{"formula": "SnP2S6", "sg": "R3", "xc": "r2SCAN", "energy of formation [eV/atom]": -0.36}
{"formula": "Sc3ZrC2Se2", "sg": "P3m1", "xc": "r2SCAN", "unscreened plasma energy of free electrons [eV]": 2.82, "least unscreened plasma energy over polarisations [eV]": 0.64, "lowest plasmon [eV]": 0.97, "interband onset [eV]": 0.42, "width of clear window above plasmon [eV]": 0.30, "sunlight absorbed by an opaque piece [%]": 62}
{"formula": "InGaZnO4 (indium gallium zinc oxide)", "sg": "P2/m", "case": "substitutional N impurity at the O site (N_O), compositionally ordered alloy", "xc": "HSE06", "transition level above valence band (0/-1) [eV]": 2.12, "transition level below conduction band (0/-1) [eV]": 0.86}
{"formula": "Li5MnH8 (lithium manganese hydride)", "sg": "Cmmm", "xc": "r2SCAN", "energy above hull [meV/atom]": 27, "cohesive energy [eV/atom]": 2.45, "density [g/cm³]": 1.32}
{"formula": "intermetallic Ti4Ni3Ga", "sg": "R-3m", "xc": "r2SCAN", "bulk modulus [GPa]": 154}
{"formula": "intermetallic Nb5Pb", "sg": "Cmmm", "case": "under +2.4% shear between [001] and [100]", "xc": "r2SCAN", "calculated band gap [eV]": 0.00}
{"formula": "intermetallic Ti5MoMn4", "sg": "P4/mmm", "xc": "r2SCAN", "plasma frequency [eV]": 3.56, "rms Fermi velocity [×10⁵ m/s]": 2.50, "resistivity times mean free path [×10⁻¹⁶ Ω m²]": 10.6, "lowest plasma frequency [eV]": 0.98, "highest plasma frequency [eV]": 4.31, "resistivity times mean free path along best axis [×10⁻¹⁶ Ω m²]": 7.28}
{"formula": "SrNi2Si2 (strontium nickel silicide)", "sg": "I4/mmm", "xc": "PBEsol", "lowest optical phonon at the zone centre (negative if imaginary) [cm⁻¹]": 121.7}
{"formula": "intermetallic YPdSn", "sg": "Pnma", "case": "(101)-oriented surface", "xc": "r2SCAN", "adsorption energy of whole H2S in r2SCAN [eV]": -0.87}
{"formula": "MgSb2O6", "sg": "P42/mnm", "xc": "r2SCAN", "energy of formation [eV/atom]": -1.95, "experiment": "formation enthalpy -1743 kJ/mol (bystromite (tetragonal), powder, 298.15 K, high-temperature oxide melt solution calorimetry)"}
{"formula": "Mn3CoB4", "sg": "Pm", "xc": "r²SCAN+DMFT at 600 K with a fixed double counting", "magnetic ions' share of the states at the poorer edge of the gap by DMFT, taken as 0 if there is no gap or a wide band sets it [%]": 0.00}
{"formula": "Pt5Ga3 on aluminum phosphide (110)", "xc": "r2SCAN", "interface energy [J/m²]": 0.23}
{"formula": "ordered MgS0.6Se0.4", "sg": "Cm", "xc": "r2SCAN", "shortest distance from Mg to its first shell of neighbours [Å]": 2.449, "longest distance from Mg to its first shell of neighbours [Å]": 2.572}
{"formula": "EuBi2O4Cl", "sg": "P4/mmm", "case": "300 K", "xc": "r2SCAN", "frequency below which heat is carried (50%) [cm-1]": 64, "frequency below which heat is carried (90%) [cm-1]": 310}
{"formula": "CaAl3(BO3)4", "sg": "R32", "xc": "r2SCAN", "mean Bader charge (Ca) [e]": 1.64, "mean Bader charge (Al) [e]": 2.61, "mean Bader charge (B) [e]": 2.44, "mean Bader charge (O) [e]": -1.60}
{"formula": "Sr2HgNpO6", "sg": "C2/m", "xc": "r²SCAN shifted to the HSE06 gap", "refractive index at 589 nm (nearly perpendicular to the bc plane)": 2.18, "refractive index at 589 nm (along b)": 2.23, "refractive index at 589 nm (at 8° from c)": 2.27}
{"formula": "BaGaAs (barium gallium arsenide)", "sg": "P3m1", "xc": "r²SCAN+rVV10 shifted to the HSE06 gap", "refractive index at long wavelengths": 4.19, "electronic permittivity": 17.5, "refractive index at 589 nm": 3.70, "birefringence at long wavelengths": 0.583, "birefringence at 589 nm": 0.229, "onset of direct absorption at 1 per μm [eV]": 0.96}
{"formula": "CsAuHgSe2 (cesium gold mercury selenide)", "sg": "Cmme", "xc": "PBEsol", "energy of formation [eV/atom]": -0.53}
{"formula": "LaNaO2 (lanthanum sodium oxide)", "sg": "R-3m", "xc": "HSE06", "density [g/cm³]": 4.030, "mean distance to the nearest neighbour [Å]": 2.217, "lattice constant a [Å]": 3.753, "lattice constant c [Å]": 19.65, "mean distance from the Na site to its 2 nearest neighbours [Å]": 2.140}
{"formula": "β-GaS", "sg": "P63/mmc", "case": "600 K", "xc": "r²SCAN+rVV10", "median free path (heat carriers) [nm]": 63, "median speed (heat carriers) [km/s]": 2.6, "median lifetime (heat carriers) [ps]": 19}
{"formula": "MnPSe3", "sg": "C2/m", "xc": "r²SCAN+rVV10", "bulk modulus [GPa]": 29, "experiment": "MnPSe3 (R-3): bulk modulus 35 GPa (powder, high-pressure XRD equation of state)"}
{"formula": "intermetallic Zr10MoBi5", "sg": "I422", "xc": "r2SCAN", "mean Bader charge (Zr) [e]": 0.93, "mean Bader charge (Mo) [e]": -1.57, "mean Bader charge (Bi) [e]": -1.55}
{"formula": "intermetallic YMg14Zr", "sg": "Pm", "xc": "r2SCAN", "nearest neighbours (Mg–Mg) [Å]": 3.01, "nearest neighbours (Mg–Zr) [Å]": 3.12, "nearest neighbours (Y–Zr) [Å]": 3.14}
{"formula": "ScTa2Fe3", "sg": "P4/mmm", "xc": "r2SCAN", "mean Bader charge (Sc) [e]": 1.41, "mean Bader charge (Ta) [e]": 0.84, "mean Bader charge (Fe) [e]": -1.03}
{"formula": "YInI6 (yttrium indium iodide)", "sg": "C2", "case": "isolated sheet, 1-layer slab", "xc": "HSE06+D3", "cleavage energy [J/m2]": 0.11}
{"formula": "Ti4C2PS", "sg": "P-6m2", "xc": "SevenNet-l3i5 (machine-learned potential)", "energy of formation [eV/atom]": -1.20}
{"formula": "CaPbMnBr6", "sg": "P-31c", "xc": "r²SCAN+U+rVV10", "electron mass (in the ab plane) [m_e]": 0.86, "electron mass (along c) [m_e]": 0.61}
{"formula": "intermetallic Y4CoRh", "sg": "C2/c", "xc": "r2SCAN", "volume [Å³/atom]": 24.9}
{"formula": "ordered Sr0.75Ca0.25O3", "sg": "C2", "case": "under +5.4% shear between [010] and [001]", "xc": "HSE06+BSE", "binding energy of the lowest direct exciton [eV]": 2.691}
{"formula": "Na2HfS3 (sodium hafnium sulfide)", "sg": "C2/m", "xc": "r²SCAN + spin-orbit coupling", "valence split off energy [eV]": 0.16, "valence spin splitting [meV]": 0.00, "valence spin splitting coefficient α [eV Å]": 0.00, "conduction spin splitting [meV]": 0.00, "conduction spin splitting coefficient α [eV Å]": 0.00}
{"formula": "intermetallic FeAl", "sg": "Pm-3m", "case": "under biaxial strain of -0.8% in the (111) plane", "xc": "PBEsol", "density of states within about 0.2 eV of the Fermi level [states/eV per atom]": 1.084, "mean Fermi velocity [10⁵ m/s]": 3.215, "spin polarisation near the Fermi level [%]": -71.04, "largest spin moment on one atom [μB]": 0.701, "energy relative to the unstrained cell [meV/atom]": 2.004, "mean in-plane stress, positive in tension [GPa]": -3.611, "experiment": "unstrained FeAl (Pm-3m): ordered moment 0 μB (for Fe)"}
{"formula": "PtCuAl4", "sg": "P4/mmm", "xc": "r2SCAN", "states at the Fermi level [per eV per atom]": 0.35}